Ce1 Cs3 La2 Te6 [C2/m, #12] was studied in HSE06, where its computed smallest valence-to-conduction band separation at the same k-point equals 2.57 eV.
Within GW (G0W0@r2SCAN), CdZnGe2As4 [I-4] is found to have a computed smallest valence-to-conduction band separation at the same k-point of 0.63 eV, a quasi-particle pole strength at the valence band top of 0.74, a quasiparticle weight at the conduction band minimum of 0.75, a computed E_g (with SOC) of 0.55 eV and a computed E_g^dir (with SOC) of 0.55 eV.
MnSe [P63mc] was studied in GW (G0W0@r2SCAN), where its computed smallest valence-to-conduction band separation at the same k-point equals 3.40 eV, its computed E_g (with SOC) equals 3.35 eV, its quasi-particle pole strength at the valence band top equals 0.73 and its quasiparticle weight at the conduction band minimum equals 0.77. As measured, MnSe (P63mc) has a band gap of 3.5 eV (nanostructure, optical gap).
Within r2SCAN, Ba1 Nb1 O6 Sb1 [P-31c, #163] is found to have a computed smallest valence-to-conduction band separation at the same k-point of 3.15 eV and a computed E_g (with SOC) of 3.14 eV.
Ag1 Ga1 Mg2 Te4 [I-42m, #121] was studied in HSEsol, where its computed smallest valence-to-conduction band separation at the same k-point equals 2.13 eV, its computed E_g (with SOC) equals 1.89 eV, its crystal density equals 4.87 g/cc and its decomposition energy ΔE_d (compound minus competing phases) equals 12 meV atom⁻¹.
AgPb2TeO6 [R3] was studied in HSE06, where its computed smallest valence-to-conduction band separation at the same k-point equals 0.60 eV.
Within HSE06, C17H13Cl2NO4 [P-1] is found to have a computed smallest valence-to-conduction band separation at the same k-point of 3.46 eV and a computed E_g (with SOC) of 3.41 eV.
Within HSE06, Al4 Be6 Na1 O15 Sb1 [R3m, #160] is found to have a computed smallest valence-to-conduction band separation at the same k-point of 5.97 eV and a computed E_g (with SOC) of 5.96 eV.